r²SCAN+D4 run on As₃TeSe₂ (P-3m1, No. 164) finished: net magnetization = 0.00 Bohr magnetons per atom
hybrid DFT (HSE06) run on PaNbO₅ (P222₁, No. 17) finished: calculated electronic band gap = 4.00 eV
r²SCAN+rVV10 run on K₂Mn₃Po₄ (Ibam, No. 72) finished: largest site-resolved magnetic moment = 4.36 μB, spontaneous magnetization = 0.00 T, energy change from FM to the most stable non-FM ordering = -206 meV per magnetic atom
DFT (PBEsol) run on ordered PbS₀.₂₅Se₀.₅Te₀.₂₅ (P2/m, No. 10), under biaxial strain of +1.6% in the (001) plane, other dimensions fixed finished: wavenumber of the lowest-lying optical phonon at the Brillouin zone centre (negative if imaginary) = -44.25 cm^-1
DFT (r2SCAN) run on La5Tc2O12 (C2/m) finished: 2p-projected electron count per O site in the occupied bands = 4.8, occupied O 2p band center relative to the valence band maximum = -3.15 eV
DFT (r2SCAN) run on MgHf₅Pd₆ (Immm, No. 71) finished: ⟨V_Bader⟩(Mg) = 6.3 Å3, ⟨V_Bader⟩(Hf) = 14.1 Å3, ⟨V_Bader⟩(Pd) = 23.4 Å3
hybrid DFT (HSE06) run on NaNiUS3 (Cmcm) finished: calculated minimum direct energy gap = 1.54 eV
DFT (LDA) run on BaNiSn₃ (I4mm, No. 107) finished: mean density of states in a window of roughly ±0.2 eV centred on E_F = 0.376 states/eV per atom
DFT (PBEsol) run on ilmenite-type zinc metasilicate, uniaxial [0001] strain of +2.4% finished: mean atomic volume = 9.2 Å³/atom; vs measured: unstrained ZnSiO3 (C2/c): volume 11.05 Å³/atom (diffraction)
DFT (r2SCAN) run on Y₄Cu₃Zn (Pmmm, No. 47) finished: Fermi-level density of states = 0.55 per eV per atom
r²SCAN+SOC run on ZnGaAlF₆ (P312, No. 149) finished: SOC-induced valence-band spin splitting = 1 meV, conduction-electron spin splitting = 0.00 meV
DFT (r2SCAN) run on CaAgSn₂ (I4/mmm, No. 139) finished: bulk modulus B_0 = 53 GPa